Calculated properties

With r2SCAN, we obtain for tetragonal Al8Au4GaLa (I4/mmm, #139) a DOS(E_F) of 0.27 per eV per atom.
Calculations on Cu2C2N2SeO (P3m1) with HSE06 yield a calculated smallest direct gap of 0.809 eV.
Calculations on hexagonal Br3H2Ti (P6_3/mmc, #194) with HSE06 yield a calculated bandgap energy of 2.40 eV.
Experiment gives Cu2HgS4Sn (I-42m) a band gap of 0.9 eV (powder, diffuse reflectance). Calculations on stannite-type Cu2HgS4Sn with HSE06 yield a calculated bandgap energy of 0.69 eV.